Simulation summary

Compound; Space group; experimental value; Functional; Compression modulus [GPa]
C12H12N2O3; No. 2; -; r²SCAN+rVV10; 16
langasite-type Sr3Ga3NbSi2O14; -; -; DFT-r2SCAN; 104
strontianite (SrCO3); -; bulk modulus 64 GPa (Brillouin scattering); PET-OMAD, Reuss's bound at 300 K, on a structure that the potential relaxed and DFT didn't; 53
IrCuAl2; No. 225; -; DFT-r2SCAN; 189